Simulation summary

Formula & Symmetry & Method & Remark & Result & experiment \\
\hline
orthorhombic copper diselenide & - & r2SCAN & metallic, and in good metals electrons carry most of the heat & electronic thermal conductivity from the Wiedemann–Franz law at 300 K 28 W/m-K; bulk/shear modulus ratio 2.68; longitudinal sound velocity 4.17 km/s; transverse wave speed c$_{T}$ 2.08 km/s; mean sound velocity v$_{m}$ 2.34 km/s; Debye temp. 258 K; minimum lattice contribution to the thermal conductivity 0.64 W/m-K & CuSe2 (Pa-3): Debye temperature = 250 K (calorimetric, low-temperature specific heat) \\
strontium digallide & P6/mmm & r2SCAN & - & total e–ph coupling constant 0.35; partial λ of the lowest three phonon branches relative to λ$_{tot}$ 45 %; SC transition temperature (Tc) 0.00 K; T$_{c}$^aniso 0.16 K; renormalized Sommerfeld coefficient γ$_{0}$(1 + λ$_{ep}$) 3.7 mJ/(K² mol of formula units); density of states at the Fermi level for both spins 0.39 per eV per atom & - \\
Ti$_{2}$Si$_{3}$C$_{5}$ & Imm2 & PET-OMat-S (machine-learned potential) & - & lowest optical-branch frequency at the BZ center (negative for an imaginary mode) 156.4 cm⁻¹ & - \\
Tm4RhIn & F-43m & r2SCAN & - & F$_{vib}$ including zero-point energy at 50 K 17 meV atom⁻¹; F$_{vib}$ including zero-point energy at 100 K 9 meV atom⁻¹; F$_{vib}$ including zero-point energy at 200 K -21 meV atom⁻¹; F$_{vib}$ including zero-point energy at 298 K -63 meV atom⁻¹; F$_{vib}$ including zero-point energy at 600 K -236 meV atom⁻¹; F$_{vib}$ including zero-point energy at 1000 K -525 meV atom⁻¹ & - \\
Co$_{3}$Mn & P4/mmm & PBEsol & - & volume per atom 11.1 A^3/atom & - \\
η-AuSn4 & Ccce & r2SCAN & metallic, and in good metals electrons carry most of the heat & electronic thermal conductivity from the Wiedemann–Franz law at 300 K 23 W/m-K; minimum lattice contribution to the thermal conductivity 0.35 W/m-K & - \\
CrGaPtO$_{6}$ & P4$_{2}$nm & r2SCAN & - & modulus of the chromium nuclear quadrupole coupling e²Qq/h 23.4 MHz; highest nuclear quadrupole resonance frequency of chromium 12.3 MHz & - \\
Fe$_{15}$O$_{16}$ & C2/m & r2SCAN+U & - & density 5.52 g/cm³ & - \\
BaLiSbS$_{3}$ & Pbam & r2SCAN+rVV10 & - & electron DOS effective mass 0.80 m_0; effective density of states in the conduction band at 300 K 1.8e+19 cm⁻³; energy difference between the first and second conduction bands 0.00 eV; hole mass 1.8 m_0; valence band DOS mass 2.2 m_0; N$_{v}$ at 300 K 8e+19 cm⁻³ & - \\
LaIrAsO & P4/nmm & r2SCAN & - & volume per atom 18.2 A^3/atom & - \\
Ti$_{2}$Ag$_{2}$P$_{2}$S$_{11}$ & Pnma & r2SCAN+rVV10 & - & formation energy relative to the convex hull 0.0 meV atom⁻¹; E$_{coh}$ 4.06 eV atom⁻¹; density 3.45 g/cm³ & - \\
Mg4As3 & I-43d & r2SCAN & - & EFG tensor eigenvalue V$_{zz}$ for Mg 0.00 ×10²¹ V/m²; EFG tensor eigenvalue V$_{zz}$ for As 2.89 ×10²¹ V/m²; asymmetry parameter η of the As EFG tensor 0.00; modulus of the arsenic nuclear quadrupole coupling e²Qq/h 21.7 MHz; highest nuclear quadrupole resonance frequency of arsenic 10.9 MHz & - \\
manganese dicyanamide & P4$_{2}$/mnm & HSE06 & not the ground state & magnetization M 0.45 μB per atom & - \\
C$_{20}$H$_{17}$NO$_{2}$ & P1 & r2SCAN+rVV10 & - & average Bader charge of C 0.14 e; average Bader charge of H 0.05 e; average Bader charge of O -1.14 e; average Bader charge of N -1.27 e & - \\
Tb$_{2}$SrS$_{4}$ & Pnma & r2SCAN & - & rms displacement u$_{rms}$ of S along [100] at T = 298 K 0.099 Å; RMS atomic displacement (S, b axis, 298 K) 0.086 Å; 298 K rms displacement ⟨u_c²⟩^(1/2) of sulfur atoms 0.093 Å & - \\
Ti3MoN5 & C2/m & r2SCAN & - & volume per atom 9.8 A^3/atom & - \\